First-principles data

* B2 YMg (Pm-3m, no. 221): r2SCAN superconducting gap 0.026 meV, London penetration depth 56 nm, coherence length 2200 nm, Sommerfeld coefficient with phonon enhancement 8.0 mJ/(K² mol of formula units), states of both spins at Fermi level 1.23 per eV per atom, plasma energy 4.2 eV
* Cd2SnGeP4 (I-4, no. 82): r²SCANh volume 24 Å³ per atom
* In4GaN5 (R-3m, no. 166), at the lattice parameters of Sc4GaN5: CAM-B3LYP calculated smallest direct gap 5.123 eV [measured: Ga0.2In0.8N (alloy, P63mc): band gap 0.98 eV (film, 10 K, photoluminescence)]
* Ti2BC (Cmcm, no. 63): r2SCAN resistivity times mean free path along worst axis 19.7 ×10⁻¹⁶ Ω m²
* CaRhAs2 (Cmcm, no. 63): r2SCAN states at the Fermi level 0.35 per eV per atom
* LaPd2Al4 (Pnma, no. 62): r2SCAN mean Bader charge (La) 1.47 e, mean Bader charge (Pd) -3.04 e, mean Bader charge (Al) 1.15 e
* CaIr2Ga5 (Immm, no. 71): r2SCAN states at the Fermi level 0.35 per eV per atom
* 2H-tantalum(IV) selenide: r²SCAN+rVV10 electron density of states mass 1.8 m_e, effective density of conduction states at 300 K 5.9e+19 per cm³, distance to the next conduction band of its spin 0.00 eV, hole mass 1.5 m_e, hole density of states mass 4.3 m_e, effective density of valence states at 300 K 2.2e+20 per cm³
* Be4Te3Se (P-4m2, no. 115), N substituting for Te (N_Te), Wyck. 2f, x/a = 0.5, y/b = 0.5, z/c = 0.26: r²SCAN with HSE06 band edges transition level above valence band (0/-1) 0.10 eV, transition level below conduction band (0/-1) 2.53 eV
* Hf3TiSe5Te3 (P3m1, no. 156): r²SCAN+rVV10 volume 26 Å³ per atom
* Ti2Mn2Ru (R-3m, no. 166): PBEsol density of states within about 0.2 eV of the Fermi level 1.302 states/eV per atom, spin polarisation near the Fermi level 25.38 %, shear modulus (Hill average) 54.65 GPa, Young's modulus (Hill average) 150.6 GPa, elastic constant C11 264.1 GPa, elastic constant C12 172.7 GPa
* Cs2Mn3Se4 (Ibam, no. 72), neutral missing Mn atom (v_Mn) (site 1 of 2), pure-element reservoirs, 36-atom supercell: PBEsol (remark: not the ground state; doubtful: it relaxed to a cell whose proportions differ from the given one's by over 8%) defect formation energy 0.4 eV